{"compound": "La2Zn3In", "space_group": "Fmmm", "method": "DFT (r2SCAN)", "magnetic moment [μB/atom]": 0.1}
{"compound": "Sc4MgIr2Ga", "space_group": "R-3m, #166", "method": "DFT (r2SCAN)", "remark": "metallic, and in good metals electrons carry most of the heat", "ratio of bulk to shear moduli (K/G)": 2.66, "compressional wave velocity [km/s]": 4.82, "transverse speed of sound [km/s]": 2.41, "average elastic wave velocity vm [km/s]": 2.71, "θ_Debye [K]": 307, "κ_min [W/(m K)]": 0.78}
{"compound": "CaMgGe", "space_group": "P-62m, #189", "method": "DFT (r2SCAN)", "compression modulus [GPa]": 51}
{"compound": "Sr3MgPdO6", "space_group": "R-3c", "method": "DFT (r2SCAN)", "ion-clamped dielectric constant": 4.38, "lattice contribution to the static dielectric constant": 7.68, "index of refraction (n)": 2.09, "double refraction": 0.072, "reflectivity below the band gap": 0.125, "electronic polarisability [Å³ per formula unit]": 18.7}
{"compound": "fcc Co(111) deposited on K(111)", "method": "r2SCAN+rVV10", "ideal work of separation [J m-2]": 1.25, "shortest nearest-neighbour distance across the interface [Å]": 3.08, "contact potential difference Φ(Co) − Φ(K) [eV]": 2.88}
{"compound": "K3ErV2O8", "space_group": "P-3m1", "system": "electrons", "method": "r2SCAN with spin–orbit coupling", "thermoelectric power (TEP) at 900 K with doping of 1e+18 per cubic centimetre [uV/K]": -770, "thermoelectric power (TEP) at 900 K with doping of 1e+19 per cubic centimetre [uV/K]": -572, "thermoelectric power (TEP) at 900 K with doping of 1e+20 per cubic centimetre [uV/K]": -375, "thermoelectric power (TEP) at 900 K with doping of 1e+21 per cubic centimetre [uV/K]": -186}
{"compound": "Al2Se3", "space_group": "Cc", "system": "+2% biaxial strain in the (001) plane, other dimensions held", "method": "DFT (r2SCAN)", "remark": "without LO-TO splitting", "top zone-centre optical mode [cm-1]": 419}
{"compound": "YU2Ni9", "space_group": "R-3m, #166", "method": "DFT (r2SCAN)", "cell volume per atom [Å³ per atom]": 14}
{"compound": "Ni2GeSi", "space_group": "P21/m, #11", "method": "DFT (r2SCAN)", "temperature coefficient of resistance (TCR) at room temperature [% per K]": 0.38, "volume resistivity at 77 K [micro-ohm cm]": 1.4, "ρ_wire (8 nm, 300 K, best of three axes) [micro-ohm cm]": 19, "current-weighted average electron MFP ⟨ℓ⟩ at room temperature [nm]": 13, "Drude momentum relaxation time at room temperature [fs]": 17, "κel at room temperature from the Wiedemann–Franz relation [W/(m K)]": 70}
{"compound": "SnTc(PO4)2", "space_group": "C2/m, #12", "method": "hybrid DFT (HSE06)", "computed band gap Eg [eV]": 3.1}
{"compound": "Be2SeTe", "space_group": "I-42d", "method": "DFT (PBEsol)", "cell volume per atom [Å³ per atom]": 19}
{"compound": "Sc4Ni3Cu", "space_group": "P4/mmm", "method": "DFT (r2SCAN)", "real dielectric function ε1(633 nm)": -0.96, "ε″(633 nm)": 5.8}
{"compound": "Ta2O5 (tantalum(V) oxide)", "space_group": "Cmmm, #65", "system": "+3.6% biaxial strain in the (100) plane, other dimensions held", "method": "hybrid DFT (HSE06)", "computed min. direct gap [eV]": 3.978, "energy relative to the unstrained structure [meV per atom]": 63.60, "average in-plane stress (σxx + σyy)/2 (tensile > 0) [GPa]": 18.81, "measured": "unstrained Ta2O5 (Amm2): band gap 4.0 eV (powder, diffuse reflectance)"}
{"compound": "CePt4In", "space_group": "F-43m", "system": "-1% biaxial strain in the (001) plane", "method": "DFT (r2SCAN)", "cell volume per atom [Å³ per atom]": 18}
{"compound": "TiTe", "space_group": "P63/mmc", "system": "double counting: fixed, bands: r2scan, kelvin: 600", "method": "r2SCAN+DMFT at 600 K with a fixed double counting, paramagnetic", "paramagnetic DMFT band gap [eV]": 0.0, "largest dynamically screened local magnetic moment along a single axis in the paramagnetic phase (DMFT) [μB]": 0.92, "largest single-axis instantaneous local moment from dynamical mean-field theory [μB]": 1.84}
{"compound": "TiMnCoSn", "space_group": "F-43m", "method": "DFT (r2SCAN)", "minimum Mn–Sn interatomic distance [Å]": 2.70, "minimum Ti–Co interatomic distance [Å]": 2.70, "minimum Ti–Mn interatomic distance [Å]": 2.70}
{"compound": "PrRuGe", "space_group": "P4/nmm, #129", "method": "DFT (r2SCAN)", "imaginary part of the dielectric constant due to interband transitions at 0.5 eV": 48, "imaginary part of the dielectric constant due to interband transitions at 0.75 eV": 21, "imaginary part of the dielectric constant due to interband transitions at 1 eV": 20, "imaginary part of the dielectric constant due to interband transitions at 1.25 eV": 20, "imaginary part of the dielectric constant due to interband transitions at 1.5 eV": 15, "imaginary part of the dielectric constant due to interband transitions at 2 eV": 17}
{"compound": "LaIrAs2", "space_group": "Cmcm, #63", "method": "DFT (r2SCAN)", "reflectivity (450 nm) [%]": 45, "reflectivity (550 nm) [%]": 46, "reflectivity (633 nm) [%]": 46, "reflectivity (650 nm) [%]": 46}
{"compound": "C12H18N2O2", "space_group": "C2/c", "method": "r2SCAN+rVV10", "E_above_hull [meV per atom]": 166, "energy of cohesion [eV atom⁻¹]": 4.60, "volumetric mass density [g/cc]": 1.39}
{"compound": "BaCaSb(100) slab", "space_group": "P4/nmm, #129", "system": "12.3 Å film", "method": "HSE12s", "density of states within about 0.2 eV of the Fermi energy [states/eV per atom]": 0.881}
{"compound": "RbAuS3", "space_group": "C2/c", "method": "r2SCAN+rVV10 shifted to the HSE06 gap", "real part of the refractive index for E ∥ b at 589 nm": 2.26, "index of refraction at 589 nm for light polarized 6° from the c-axis": 2.32, "refractive index nearly perpendicular to (100) at a wavelength of 589 nm": 2.72}
{"compound": "Li2MgB4H", "space_group": "R-3m", "method": "DFT (r2SCAN)", "magnetic moment [μB/atom]": 0.0}
{"compound": "InHf3F15", "space_group": "R-3c, #167", "system": "at 300 K", "method": "DFT (r2SCAN)", "κL,a [W/(m K)]": 2.6, "phonon thermal conductivity along b [W/(m K)]": 2.6, "lattice part of the thermal conductivity along c [W/(m K)]": 3.5}
{"compound": "Li13Cr3Mn2Si10HF10", "space_group": "P4mm", "method": "r2SCAN, harmonic", "minimum optical phonon frequency at q = 0 (r2SCAN, imaginary given as negative) [cm-1]": 33, "highest Γ-point phonon frequency without LO-TO splitting (r2SCAN) [cm-1]": 1123, "lowest wavenumber of the cell-doubling phonons calculated with r2SCAN (negative if imaginary) [cm-1]": 14, "r²SCAN minimum phonon frequency (negative if imaginary, otherwise set to 0) [cm-1]": 0, "max. phonon freq. (r2SCAN) [cm-1]": 1123, "phonon DOS centroid (r2SCAN) [cm-1]": 327}
{"compound": "Cd2Ge2AsP3", "space_group": "C2, #5", "method": "DFT (r2SCAN)", "mh at 18° to the (100) plane normal [m_e]": 0.17, "m*h,b [m_e]": 0.42, "m* of holes at 18° from the c-axis [m_e]": 0.52}
{"compound": "VMn4Al3", "space_group": "P4/mmm, #123", "method": "DFT (r2SCAN)", "shear modulus [GPa]": 65.5, "E-modulus [GPa]": 159, "Poisson's ratio (μ)": 0.22, "volumetric mass density [g/cc]": 5.20, "bulk modulus [GPa]": 93.0, "universal anisotropy factor AU": 2.8}
{"compound": "NiAs-type PtSn", "space_group": "P63/mmc, #194", "system": "+0.75% biaxial strain in the (0001) plane", "method": "SG4", "lowest optical phonon frequency at Γ (imaginary shown as negative) [cm-1]": 75.01}
{"compound": "Li4Ni3Ti3Sb2O16", "space_group": "C2/m, #12", "method": "r2SCAN+U", "cell volume per atom [Å³ per atom]": 11}
{"compound": "SrEr2S4", "space_group": "Pnma, #62", "system": "at 300 K", "method": "DFT (r2SCAN)", "v_median of heat carriers along the axis of largest κ [km/s]": 1.6, "κ-weighted median phonon lifetime for transport along the most conductive direction [ps]": 9.8}
{"compound": "BaCuIrO5", "space_group": "C2/c", "method": "r2SCAN+U", "Cu quadrupolar coupling constant CQ (absolute value) [MHz]": 88.8, "highest Cu NQR frequency [MHz]": 44.4}
{"compound": "PbZn3S2Se2", "space_group": "Cmm2, #35", "method": "DFT (PBEsol)", "relative permittivity εr (electronic contribution, averaged over directions)": 8.339, "orientationally averaged refractive index in the long-wavelength limit": 2.888}
{"compound": "Pr(HF)(BF4)2F", "space_group": "P21/m, #11", "method": "DFT (r2SCAN)", "remark": "4f levels left out", "E_above_hull [meV per atom]": 0.0, "volumetric mass density [g/cc]": 3.41}